First-principles data

LaMgSi2 (I41/amd) by r2SCAN => density 4.21 g/cm³, energy above competing phases -32 meV/atom, cohesive energy 4.37 eV/atom, states at Fermi level 0.22 per eV per atom
monoclinic Mg2Hg2Zn3CuS8 (Pm) by PET-OMAD-S (machine-learned potential) (remark: without LO-TO splitting) => top optical phonon 371 cm-1
orthorhombic MgPd3O6 (Cmmm) by r2SCAN => energy above hull 0.0 meV/atom, cohesive energy 4.16 eV/atom, density 6.66 g/cm³
θ-Ni2Si (P63/mmc) by r2SCAN => volume 10.7 Å³/atom; vs measured: volume 10.22 Å³/atom (diffraction)
monoclinic Al2PuBr8 (C2/c) by r2SCAN+rVV10 => net moment 0.55 μB/atom
rhombohedral KScO2 (R-3m), nitrogen at the oxygen position, under the most favorable growth conditions for the defect by r2SCAN with HSE06 band edges => formation energy with Fermi level at valence band top (charge +3) -0.42 eV, formation energy with Fermi level at valence band top (charge +2) 0.00 eV, formation energy with Fermi level at valence band top (charge +1) 1.01 eV, formation energy with Fermi level at valence band top (charge 0) 2.33 eV, formation energy with Fermi level at valence band top (charge -1) 4.49 eV
LaF3 (P-3c1) by r2SCAN => volume 13.7 Å³/atom; vs measured: volume 13.69 Å³/atom (diffraction)
monoclinic Zr6Si2BC (C2/m), 1/1 superlattice by r2SCAN => mean distance from C to its 6 nearest neighbours 2.325 Å, mean distance from B to its 6 nearest neighbours 2.382 Å
Zn2GeSiN4 (P21), Mo on Ge's site by the study of a defect in HSE06 (with r2SCAN's lattice and size correction) => defect's donor level by HSE06, below the conduction-band bottom 1.44 eV, defect's deepest level by HSE06, from the nearer band edge 1.77 eV
orthorhombic WMo2Cr3 (Cmmm) by r2SCAN => states at Fermi level with spin-orbit coupling 0.46 per eV per atom
β-Ga2O3/β-Al1.5In0.5O3 heterojunction, (010) orientation, at the in-plane lattice constant of β-Al1.5In0.5O3 by a dielectric-dependent hybrid + spin-orbit coupling (remark: this method failed a lab check: barrier for holes) => hole barrier from the first layer into the second 0.249 eV
La2Ru2Al (Cmce) by r2SCAN => electrons per atom (filled shells, La 5d) 2.2, band centre from the Fermi level (filled shells, La 5d) -2.14 eV, electrons per atom (filled shells, La 4f) 0.2, band centre from the Fermi level (filled shells, La 4f) -1.59 eV, electrons per atom (filled shells, Ru 4d) 7.5, band centre from the Fermi level (filled shells, Ru 4d) -1.88 eV
tetragonal Rb2MgCl2Br2 (I4/mmm) by HISS => lowest optical phonon at the zone centre (negative if imaginary) 48.50 cm⁻¹
V2Nb2CN (P3m1) by HSE06 (remark: doubtful: it includes the strain energy of another functional's geometry) => energy of formation -0.77 eV/atom
rhombohedral Ag3SF (R3), hole carriers by r2SCAN + spin-orbit coupling (remark: The undoped crystal's own electrons and holes change the coefficient by 10 μV/K or more up to 10¹⁸ per cm³ at 600 K and up to 10¹⁹ at 900 K, and the second set's often at heavier doping and lower temperature too. Those values, of which some even have their sign reversed, hang on the gap, and on giving electrons and holes the same relaxation time. r2SCAN usually makes a gap too narrow. HSE06 gives these bands a gap of 1.43 eV) => Seebeck coefficient at 900 K (doping 1e+18 per cm³) -146 μV/K, Seebeck coefficient at 900 K (doping 1e+19 per cm³) 414 μV/K, Seebeck coefficient at 900 K (doping 1e+20 per cm³) 381 μV/K, Seebeck coefficient at 900 K (doping 1e+21 per cm³) 192 μV/K
tetragonal CdSnTe2 (P4/mmm) by PBEsol => elastic Debye temperature 198.8 K